Simulation summary

Measurements on KIO3 (Pm-3m) find a volume of 17.85 Å³/atom (diffraction). When KIO3 (#1) is calculated with DFT-r2SCAN, the volume is 18 Å³/atom.